DFT results

Within HSE06@PBE, zinc-blende GaAs (F-43m) (at 6 GPa) is found to have a calculated lowest direct band-gap energy E_dir of 1.914 eV. Experiment gives GaAs (cubic, F-43m) at ambient pressure a band gap of 1.42 eV (direct).
Zn₂SnGeO₆ (R3, #146) (at 4 GPa) was studied in r2SCAN, where its calculated lowest direct band-gap energy E_dir equals 2.753 eV.
HfPtSi (F-43m) (-0.75% biaxial strain in the (111) plane) was studied in PBE0@PBE, where its calculated lowest direct band-gap energy E_dir equals 3.369 eV.
Within PBEsol, magnesium germanium nitride (R3̄m, #166) (-1.5% biaxial strain in the (0001) plane) is found to have a calculated lowest direct band-gap energy E_dir of 2.977 eV. Experiment gives MgGeN2 (Pna21) a band gap of 4.28 eV (film, optical transmittance).
cubic perovskite rubidium zinc fluoride (on the lattice of KZnF3) was studied in HSE06@PBE, where its calculated lowest direct band-gap energy E_dir equals 7.872 eV.
Within HSE06@PBE, ordered Mg₀.₅Zn₀.₅O (Cm, #8) (+2% biaxial strain in the (010) plane, other dimensions held) is found to have a calculated lowest direct band-gap energy E_dir of 3.409 eV. Measurements on Mg0.5Zn0.5O (alloy, P63mc) find a band gap of 4.5 eV (film).
Within PBE0, zinc-blende cadmium sulfide (F4̄3m, #216) is found to have a calculated lowest direct band-gap energy E_dir of 2.897 eV. In experiments on it, the band gap is 2.48 eV (cubic).
ordered Ge₀.₂₅Si₀.₇₅O₂ (Cmmm, #65) (+2.4% biaxial strain in the (001) plane) was studied in WC, where its calculated lowest direct band-gap energy E_dir equals 3.585 eV.
Within HSE06@PBE, the magnesium indium hafnium oxide MgIn₂HfO₆ (P3̄m1, #164) (+2.25% uniaxial strain along [11-20]) is found to have a calculated lowest direct band-gap energy E_dir of 2.977 eV.
Within mBJ, rhombohedral LaAlO3 (R-3c) (+1% biaxial strain in the (11-20) plane) is found to have a calculated lowest direct band-gap energy E_dir of 4.432 eV. As measured, unstrained LaAlO3 (perovskite, R-3c) has a band gap of 5.6 eV.
rhombohedral germanium selenide (R3m, #160) was studied in r2SCAN, where its calculated lowest direct band-gap energy E_dir equals 0.625 eV. Experiment gives GeSe (Pnma) a smallest direct gap of 1.15 eV (single crystal, room-temperature absorption).
the titanium nickel silicide TiNiSi (F4̄3m, #216) (+1.2% uniaxial strain along [001]) was studied in HSE06, where its calculated lowest direct band-gap energy E_dir equals 1.743 eV.
cuprite-type silver oxide (at 12 GPa) was studied in r2SCAN+D3(BJ), where its calculated lowest direct band-gap energy E_dir equals 0.436 eV. Experimentally, Ag2O (Pn-3m) at ambient pressure has a band gap of 1.2 eV (300 K).
NaSr2SiI (P4mm) (+2% uniaxial strain along [001]) was studied in r2SCAN (remark: doubtful: the gap is so narrow that the bands may be crossed or inverted), where its calculated lowest direct band-gap energy E_dir equals 0.107 eV.
Na2Te (Fm-3m) (-0.8% uniaxial strain along [110]) was studied in GW (G0W0@PBE), where its calculated lowest direct band-gap energy E_dir equals 3.501 eV.
Within HSE06, the scandium indium yttrium nitride Sc₂InYN₄ (Cmmm, #65) is found to have a calculated lowest direct band-gap energy E_dir of 1.837 eV.
the gallium aluminum phosphide GaAl₂P₃ (I4̄m2, #119) was studied in HSE06@PBE, where its calculated lowest direct band-gap energy E_dir equals 2.603 eV.
rock-salt barium oxide (Fm3̄m, #225) was studied in HSE06, where its calculated lowest direct band-gap energy E_dir equals 3.319 eV. In the lab, it shows a smallest direct gap of 3.98 eV (NaCl type, single crystal, 2 K, direct gap at X point).
Within HSEsol, a free-standing 2D crystal of SnSSe (two layers, turned 180°, Se over S) is found to have a calculated lowest direct band-gap energy E_dir of 1.739 eV.
Within HSE06@PBE, GaAlN2 (P4/mmm) (-3% uniaxial strain along [001], other dimensions held) is found to have a calculated lowest direct band-gap energy E_dir of 3.514 eV.
Within HSE06, rhombohedral barium titanate (R3m, #160) (-1.5% uniaxial strain along [0001]) is found to have a calculated lowest direct band-gap energy E_dir of 3.854 eV. As measured, unstrained BaTiO3 (P4mm) has a smallest direct gap of 3.05 eV (298 K, optical absorption).
potassium metaantimonate (R3̄, #148) was studied in GLLB-SC, where its calculated lowest direct band-gap energy E_dir equals 5.753 eV.
zinc-blende ZnSe (F-43m) was studied in rSCAN, where its calculated lowest direct band-gap energy E_dir equals 1.883 eV. As measured, it has a band gap of 2.8 eV (bulk).
ordered Si₀.₇₅Sn₀.₂₅ (P4̄m2, #115) (-0.8% biaxial strain in the (001) plane) was studied in GW (G0W0@PBE), where its calculated lowest direct band-gap energy E_dir equals 0.944 eV.